CoCrMn₂ [No. 225] was studied in LDA (remark: doubtful), where its atomic orbital magnetic moment (most magnetic element) equals 0.018 μ_B. Within MACE-MPA-0 (machine-learned potential), SrPtNi [Imma] is found to have a volume of 18.7 Å³ per atom. TiMoCo3Al3 [P-4m2] was studied in TM, where its density of states within about 0.2 eV of the Fermi energy equals 0.662 states/eV per atom. Within r²SCAN+rVV10 with HSE06 band edges, R-3c Fe2O3(0001) on P63/mmc AgCoO2(0001) is found to have a hole barrier from Fe₂O₃ into AgCoO₂ of -0.73 eV and an electron barrier from AgCoO₂ into Fe₂O₃ of -0.08 eV. Within PET-MAD-S 1.6 (machine-learned potential), HfZrTa2Si2 [Cm] is found to have a frequency of the lowest Γ-point optical mode (negative values denote imaginary frequencies) of 102.8 cm-1. Within r2SCAN, BaGa₆Ir₄ [No. 187] is found to have a N_5d(E_F) of Ba in states/(eV·Ba atom) of 0.32, a N_5d(E_F) of Ir in states/(eV·Ir atom) of 0.45, a N_4s(E_F) of Ga in states/(eV·Ga atom) of 0.051 and a N_4p(E_F) of Ga in states/(eV·Ga atom) of 0.29. RhS₃Sb [No. 62] was studied in r2SCAN, where its B/G equals 1.56, its v_l equals 4.34 km s⁻¹, its transverse wave speed c_T equals 2.55 km s⁻¹, its Debye sound velocity v_D equals 2.83 km s⁻¹, its Θ_D equals 310 K and its glass limit of κ_lat equals 0.71 W m-1 K-1. Within r2SCAN, AtO₈S₂Tl [No. 12] is found to have a formation energy relative to the convex hull of 0.0 meV per atom, a calculated density of 4.75 g/cc and a SOC-corrected formation energy of -1.144 eV/atom. The (1 0 0) facet of TiNiSi-type LaPtSn [No. 62] (outermost layer La, subsurface Sn) was studied in r2SCAN, where its Δz of surface La (positive away from the slab center) equals -0.34 angstrom. Hf3ScP4 [P3m1] was studied in SevenNet-l3i5 (machine-learned potential), where its frequency of the lowest Γ-point optical mode (negative values denote imaginary frequencies) equals 63.52 cm-1. Within PET-OMat-S (machine-learned potential), AuGa₆La [No. 123] (+2% biaxial strain in the (100) plane) is found to have a volume of 20.7 Å³ per atom. Tin at the indium position in In₃Ru [No. 136] (site 8j at 0.34 0.34 0.26) was studied in r²SCAN with HSE06 band edges, where its (+1/0) donor level above the valence band equals 0.54 eV and its (+1/0) donor level below the conduction band equals 0.02 eV. Within PBEsol+DMFT at 600 K with a fixed double counting, paramagnetic, S₈V₄Y [No. 194] (double counting: fixed, bands: pbesol, kelvin: 600) is found to have a band gap of the paramagnetic state from DMFT of 0.0 eV, a DMFT mass enhancement of 1.41, a γ_DMFT per f.u. of 27.3 mJ/(mol K²), a max. long-lived local moment m_z (DMFT, PM phase) of 0.34 μ_B and a largest equal-time local moment ⟨m_z²⟩^(1/2) from dynamical mean-field theory (DMFT) of 1.85 μ_B. IPZn₂ [No. 122] was studied in r²SCAN+rVV10, where its in-plane (ab) hole effective mass equals 0.56 m_e and its hole effective mass along [001] equals 0.73 m_e. Within r²SCAN+rVV10, cubic LaRu₂ (110) deposited on cubic AlP (110) (remark: this method failed a lab check: work of separation) is found to have a work of interfacial separation of 2.45 J/m^2. Within r²SCAN's bands fitted to HSE06's (with spin-orbit coupling), BiO₄Y [No. 13] is found to have an E_g used (HSE06+SOC) of 2.20 eV. Within HSE06, the (101̄1) facet of LaY₄ [No. 166] (9.2 Å film) is found to have a density of states within about 0.2 eV of the Fermi energy of 1.502 states/eV per atom. Within r2SCAN, VSi₂ deposited on Si (001) is found to have a specific interface energy γ_i of 1.69 J/m^2. Within HSE06, the (011) surface of SrFe2OS2 [Pmmn] (ending in FeS2 over Sr, from the bulk band edges) is found to have a surface electron affinity of 2.59 eV. In the lab, MgO2Zn (alloy, P63mc) shows a band gap of 4.5 eV (film). Within HSE06, MgO₂Zn [No. 166] is found to have a calculated band gap of 4.47 eV. Within r2SCAN, Ga₂Se₃Sn [No. 156] is found to have a calculated density of 4.79 g/cc, an E_hull (compound itself excluded from the hull) of 34 meV per atom and an atomization energy per atom of 3.33 eV/atom. GdPdSi [No. 59] was studied in r2SCAN, where its total magnetic moment per atom equals 0.00 μ_B/atom. Ge₂Sb₂TaTi [No. 99] was studied in r2SCAN, where its bare Drude plasma energy equals 3.00 eV, its smallest eigenvalue of the unscreened plasma frequency tensor equals 1.48 eV, its lowest bulk plasmon energy equals 18.47 eV, its percentage of solar radiation absorbed by an opaque slab equals 50 %, its T_lum (film thickness 10 nm) equals 16 % and its hyperbolic spectral bandwidth Δ(ħω) equals 0.00 eV. Within r2SCAN, In₃Sc₅Sr [No. 193] is found to have a N_3d(E_F) of Sc in states/(eV·Sc atom) of 1.09, a N_4d(E_F) of Sr in states/(eV·Sr atom) of 0.42, a N_5s(E_F) of In in states/(eV·In atom) of 0.005 and a N_5p(E_F) of In in states/(eV·In atom) of 0.15.